## monoclinic Ba2La2Cu2Se3S3 (Pm), (001) biaxial strain, ε = +4.5%
HSE06 results
theoretical VBM–CBM gap: 2.0 eV

## Ba4Zr3S10 (I4/mmm)
HSE06+SOC results
ratio of a-axis electrical conductivity to relaxation time at 600 K without doping: 0.00021 ×10¹⁸ per Ω m s
ratio of a-axis electrical conductivity to relaxation time at 900 K without doping: 0.016 ×10¹⁸ per Ω m s

## rhombohedral Fe3Al (triiron aluminide) (R-3m)
r2SCAN results
saturation magnetization: 1.81 T
degree of spin polarisation at the Fermi energy: -34 %
measured: Fe3Al (phase not stated): saturation magnetisation 1.4 T (13 wt% Al)

## Ge7Si9 (Pm), Si vacancy, site 1a at 0.13 0 0.12
r2SCAN with HSE06 band edges results
luminescence band width at 300 K for capture of a hole by the defect with charge -2: 0.20 eV

## Pm-3m NiAl(110) on Pm-3m NdB6(111)
r2SCAN+rVV10 results
interfacial work of separation: 2.02 J m-2
shortest distance across the interface: 2.00 Å
Φ(film) − Φ(substrate): 0.83 eV

## W2Co (I4/mcm)
r2SCAN results
D(E_F) with spin-orbit interaction: 0.86 per eV per atom
cohesive energy E_c including the spin-orbit interaction: 6.49 eV per atom

## orthorhombic CoRh2TeO8 (Cmmm)
r2SCAN+U results
incompressibility: 199 GPa

## monoclinic Mg2Au4Zn3 (C2/m)
r2SCAN results
DOS at the Fermi level: 0.25 per eV per atom

## cubic MnIr7 (Fm-3m)
r2SCAN results
remark: not the ground state
atomic volume: 14 A^3/atom

## orthorhombic CsNbSe3 (Cmc2_1)
r2SCAN+rVV10 shifted to the HSE06 gap results
long-wavelength limit of the optical refractive index n_∞: 3.00
high-frequency relative permittivity: 8.98
RI at 589 nm: 3.44
double refraction at long wavelengths: 0.959
birefringence (λ = 589 nm): 1.130
energy at which direct absorption first reaches 1 per micrometre: 1.36 eV

## hexagonal Y8Ir (P-62m)
r2SCAN results
magnetization M: 0.2 μ_B/atom

## Sr2TaP2 (Pmc21)
r2SCAN results
crystal density: 5.49 g/cc
energy above the convex hull of competing phases: 113 meV/atom
atomisation energy per atom: 4.69 eV per atom
density of states at the Fermi energy: 0.24 per eV per atom

## monoclinic NpHfS4 (C2/m)
r2SCAN+rVV10 shifted to the HSE06 gap results
theoretical absorption onset energy minus bandgap: 0.23 eV
energy at which direct absorption first reaches 10 per micrometre: 3.09 eV
optical absorption coefficient for vertical transitions at a wavelength of 589 nm: 0.00 per μm
photovoltaic efficiency limit of a 0.5 μm film from direct optical transitions: 10.2 %

## tetragonal B2AsP (P-4m2)
r2SCAN results
ΔE_hull: 29 meV/atom
atomisation energy per atom: 4.94 eV per atom
crystal density: 4.19 g/cc

## monoclinic TlZnAsO4 (P2_1)
r2SCAN results
remark: signs depend on the cell's orientation
Pockels tensor component r22 (electronic part): -0.90 pm/V
Pockels tensor component r43 (electronic part): 0.39 pm/V
Pockels tensor component r32 (electronic part): 0.39 pm/V
Pockels tensor component r52 (electronic part): -0.04 pm/V
Pockels tensor component r41 (electronic part): -0.03 pm/V
Pockels tensor component r61 (electronic part): 0.20 pm/V

## orthorhombic Mn3PtPdNi7 (Pmmm), at 1.5 GPa
SOGGA results
density of states within about 0.4 eV of the Fermi energy: 1.099 states/eV per atom
spin polarisation in the vicinity of the Fermi level: 12.12 %
max. atomic spin moment m_s: 3.246 Bohr magnetons

## orthorhombic MoRhP (Pnma)
r2SCAN results
average Bader charge of Mo: 0.86 e
average Bader charge of Rh: -0.37 e
average Bader charge of P: -0.49 e

## PuTeBr (Cmcm)
r2SCAN+rVV10 results
effective mass of electrons along the crystallographic c axis: 2.7 m₀
electron effective mass along a: 8.0 m₀

## hexagonal Zr4AlC3 (P6_3/mmc), pH: 7
a Pourbaix diagram (r2SCAN, with tabulated energies of ions and oxides) results
thermodynamic driving force for aqueous decomposition at pH 7 and a potential of 1.23 V: 7.19 eV per atom
fraction of non-O, non-H atoms dissolved or released as gas at pH 7 and 1.23 V: 38 %
volume of oxygen-bearing solid decomposition products relative to the original volume at 1.23 V and pH 7: 1.5

## NiTaO4 (I-4m2)
PBEsol results
ΔH_f: -1.9 eV per atom

## monoclinic BiTeO4 (C2), sulfur incorporated on the oxygen sublattice, Wyckoff 4c, x = 0.1, y = 0.3, z = 0.36
HSE06 results
transition level ε(+4/0) measured from the VBM: 1.70 eV
transition level ε(+4/0) measured down from the CBM: 2.05 eV

## tetragonal Cu2InAlS4 (I-4)
HSE06 results
theoretical VBM–CBM gap: 2.1 eV

## hexagonal niobium disilicide
MS-PBEl results
density of states within about 0.2 eV of the Fermi energy: 0.375 states/eV per atom

## Ag3MnBr2Cl6 (C2/m)
HSE06 results
theoretical direct band gap: 0.84 eV